Compound & Symmetry & System & Functional & V/N [Å³/atom] & experiment \\
\hline
FeO$_{6}$ScTe & P4$_{2}$nm & - & r²SCAN+U & 11.3 & - \\
ErAu & Pm-3m & - & HSE06+D3 & 21.2 & volume = 22.08 Å³/atom (diffraction) \\
FrKI2 & R-3m & -1.5% biaxial strain in the (0001) plane & vdW-DF-cx & 50.6 & - \\
CaFeO4 & I41/a & - & r2SCAN & 12.2 & - \\
SrTa26C27 & P-3m1 & - & r2SCAN & 11.3 & - \\
layered perovskite K$_{2}$O$_{7}$SrTa$_{2}$ & - & -1% uniaxial strain along [110] & r2SCAN & 14.3 & unstrained K2O7SrTa2 (I4/mmm): volume = 14.42 Å³/atom (diffraction) \\
TlMnGeSe3 & P21/m & - & r²SCAN+rVV10 & 25.5 & - \\
MgPt$_{6}$Zn & Fm$\bar{3}$m & - & r2SCAN & 15.0 & - \\
W3S8O & Cmmm & at 8 GPa & GFN1-xTB (tight binding) & 24.6 & - \\
TaRu5Si4 & P4/mmm & at 8 GPa & HSE06 & 12.5 & - \\
M'-O$_{4}$TaY & - & - & r²SCAN+D3 & 12.2 & volume = 12.21 Å³/atom (diffraction) \\
CuPSn & P3m1 & - & r²SCAN+rVV10 & 20.7 & - \\
Ga2Al3O8 & C2/m & +2% biaxial strain in the (010) plane & r2SCAN & 10.0 & - \\
K2CrCl4 & I4/mmm & - & r²SCAN+U+rVV10 & 26.7 & - \\
Bi5Sb3O14 & P-1 & - & SevenNet-l3i5+D3(BJ) (machine-learned potential) & 15.3 & - \\
IrRu$_{7}$ & P$\bar{6}$m2 & - & r²SCAN+SOC & 13.6 & - \\